Computed values

[r²SCAN] MnN in P-1: shear modulus = 70.6 GPa, Young's modulus = 173 GPa, Poisson ratio = 0.22, density = 5.06 g/cm³, hydrostatic bulk modulus = 80.6 GPa, universal anisotropy index = 6.7 [experiment: MnN (I4/mmm): bulk modulus = 173 GPa (powder, X-ray diffraction in a diamond anvil cell)]
[r²SCAN] B4Co4Hf in P42/n, No. 86: states at Fermi level with spin-orbit coupling = 0.20 per eV per atom, cohesive energy with spin-orbit coupling = 5.91 eV/atom
[r²SCAN + spin-orbit coupling] I3PZn3 in Pm, No. 6: r2SCAN gap with the coupling = 2.41 eV
[r²SCAN+rVV10] CsGeO2RbSe in C2/m, No. 12: energy above hull = 49 meV/atom, cohesive energy = 3.98 eV/atom, density = 4.22 g/cm³